| Formula | Space group | System | Method | Theoretical smallest direct gap [eV] | experiment |
|---|---|---|---|---|---|
| rhombohedral perovskite LAO | - | +1.2% shear strain between [1-100] and [11-20] | MGGAC | 4.519 | unstrained LaAlO3 (R-3c): band gap 5.6 eV (single crystal, optical measurement) |
| Zn3Cd3SeTe5 | P3m1 | - | DFT (LDA) | 0.215 | - |
| C7Br9N | Fdd2 | - | M11 | 8.592 | - |
| bismuth niobate (BiNbO4) | Cmc21 | +2% biaxial strain in the (001) plane, other dimensions held | PBEsol0 | 4.602 | BiNbO4 (P-1): optical gap 3.36 eV (at an unstated temperature, by diffuse reflectance, on a polycrystal) |